Calculated properties

Sc4GeS2 [P21/m], Pb-on-Ge substitution, on 1 of 4 sublattice sites; r2SCAN meta-GGA; lattice constant a 3.765 Å; lattice parameter b 12.26 Å; lattice parameter c 6.284 Å; ⟨dNN⟩ (dopant site, 6-fold coordination) 2.928 Å; relative change in volume per atom 1.777 %
B-Ta2O5, (001)-plane biaxial strain: -0.5%; r2SCAN meta-GGA; lattice constant a 12.76 Å; lattice parameter b 4.843 Å; lattice parameter c 5.555 Å; density 8.807 g/cc; average nearest-neighbor distance 1.888 Å; minimum distance from O to its nearest neighbors 1.835 Å; vs experimental value: Ta2O5 (C2/c): a = 12.785, b = 4.854, c = 5.528 Å (X-ray powder diffraction, on the paper's own axes); unstrained Ta2O5 (phase not stated): density 8.2 g/cm³ (printed as specific gravity)